Calculated properties

1. Na<sub>3</sub>Cr<sub>2</sub>SbS<sub>6</sub> (No. 12): r²SCAN net spin moment 0.5 μB per atom
2. PdAg (P21/m): PBEsol+DMFT maximum long-time d-shell magnetic moment in the paramagnetic phase 0.014 μB, largest instantaneous d-shell magnetic moment 0.563 μB, quasiparticle mass enhancement 1.029
3. La2MgSn2 (P4/mbm): r²SCAN formation energy per atom -0.8 eV/atom
4. RuSbI (P213): r2SCAN+rVV10 density ρ 8.53 g/cm³, E<sub>hull</sub> (compound itself excluded from the hull) 185 meV/atom, E<sub>coh</sub> 3.72 eV/atom
5. Ag-Al-Sn compound Ag<sub>8</sub>Al<sub>2</sub>Sn (No. 12): r²SCAN (remark: metallic, and in good metals electrons carry most of the heat) ratio of bulk modulus to shear modulus 3.94, longitudinal acoustic velocity 3.85 km/s, S-wave velocity V<sub>S</sub> 1.67 km/s, average sound velocity 1.89 km/s, Debye temperature 217 K, glass limit of κ<sub>lat</sub> 0.60 W/(m K)
6. Ta<sub>2</sub>O<sub>3</sub>F<sub>3</sub> (No. 166), wavelength: 633, thickness: 10: r²SCAN CIE a* 56, CIELAB b* 33, chroma 65, integrated solar absorptance A<sub>sol</sub> of an optically flat surface 47 %, light transmittance τ<sub>v</sub> of a layer of thickness 10 nm under daylight illumination 98 %, hyperbolic bandwidth 0.29 eV
7. magnesium silver phosphide MgAgP (No. 129): LDA formation energy per atom -0.3 eV/atom
8. SrCoTeO6 (C2): r2SCAN+U critical temperature for antiferromagnetic order 2.7 K, magnetic ordering temperature in the mean-field approximation 4.0 K, Weiss temperature 1.1 K, energy width of the spin-wave spectrum 3.4 meV, maximum spin wave speed c<sub>max</sub> 0.86 km/s, magnon velocity (minimum) 0.37 km/s
9. platinum zinc silicide Pt<sub>2</sub>ZnSi<sub>2</sub> (No. 12): r²SCAN elastic modulus c<sub>44</sub> 51.5 GPa, elastic modulus c<sub>55</sub> 44.6 GPa, elastic modulus c<sub>66</sub> 74.6 GPa, elastic modulus c<sub>15</sub> 14.4 GPa, elastic modulus c<sub>25</sub> -7.5 GPa, elastic modulus c<sub>35</sub> -17.9 GPa
10. Ca4Bi2O (I4/mmm): DD-r2SCANH computed energy band gap 1.6 eV
11. trigonal CaCd<sub>2</sub>As<sub>2</sub>(0001) contacted by rhombohedral NiS(11-20): r2SCAN+rVV10 with HSE06 band edges (remark: this method failed a lab check: a barrier's change between two metals on one substrate) n-type SBH 0.95 eV, p-type SBH -0.04 eV
12. P-3m1 La2O3(01-11) on C2/c BiVO4(010), fit 3: r2SCAN+rVV10 with HSE06 band edges VBM of La<sub>2</sub>O<sub>3</sub> relative to BiVO<sub>4</sub> 0.153 eV, CBM of La<sub>2</sub>O<sub>3</sub> relative to BiVO<sub>4</sub> 2.29 eV
13. Y7AuSe5 (Cmcm): r2SCAN+rVV10 computed band gap in the presence of spin-orbit coupling 0.00 eV
14. GaPbIO6 (P312), -0.5% biaxial strain in the (0001) plane: HSE06 computed minimum direct band gap 3.501 eV
15. Ba-In-Sn compound Ba<sub>3</sub>In<sub>2</sub>Sn<sub>2</sub> (No. 12): r²SCAN reflectivity at 450 nm 42 %, reflectivity at 550 nm 45 %, reflectivity at 633 nm 40 %, reflectivity at 650 nm 40 %
16. wurtz-kesterite Ag<sub>2</sub>ZnSiS<sub>4</sub>(010) contacted by orthorhombic TaNi<sub>3</sub>(001): r2SCAN+rVV10 with HSE06 band edges (remark: this method failed a lab check: a barrier's change between two metals on one substrate) n-type SBH 1.20 eV, p-type SBH 1.78 eV
17. 4H-carborundum, P63mc before relaxation: Tersoff (force field) atomic volume 10 Å3/atom; vs experiment: SiC (R3m): volume = 10.36 Å³/atom (diffraction)
18. W-Re-Mn compound W<sub>3</sub>ReMn<sub>8</sub> (No. 156): WC density of electronic states g(E) within roughly 0.4 eV on either side of the Fermi level 1.154 states/eV per atom
19. Cu<sub>2</sub>CdGeTeSe<sub>3</sub> (No. 8): r2SCAN+rVV10 ratio of bulk modulus to shear modulus 2.68, longitudinal acoustic velocity 4.03 km/s, S-wave velocity V<sub>S</sub> 2.01 km/s, average sound velocity 2.26 km/s, Debye temperature 233 K, glass limit of κ<sub>lat</sub> 0.54 W/(m K)
20. Ga4TiO8 (C2/m), +1.5% shear strain between [001] and [010]: r²SCAN median energy of optical transitions 8.465 eV, strain energy E<sub>s</sub> 0.670 meV/atom, shear component of the stress tensor 1.270 GPa
21. copper titanium telluride Cu<sub>4</sub>TiTe<sub>4</sub> (No. 121): r2SCAN+rVV10 max. principal κ<sub>L</sub> (300 K, BTE, r2SCAN) 4.95 W/(m K)
22. Ba<sub>5</sub>V<sub>3</sub>O<sub>12</sub>F(0001) surface (No. 176): band alignment in G0W0 (on r2SCAN's bands) IP (G0W0, most stable surface) 6.92 eV, electron affinity χ of the lowest-energy surface from G_0W_0 0.30 eV
23. Sr2Co2O5 (P4/mmm): HSE06 highest Co on-site moment magnitude within atom-centered spheres 2.93 μB; vs experiment: SrCoO2.5 (Ima2): ordered moment = 3.12 μB (for Co, give or take 0.13, the larger of two, on the octahedral site, at 10 K, by neutron diffraction, on a powder)
24. Zn<sub>5</sub>S<sub>3</sub>Se<sub>2</sub> (No. 5): HSE06 computed energy band gap 3.0 eV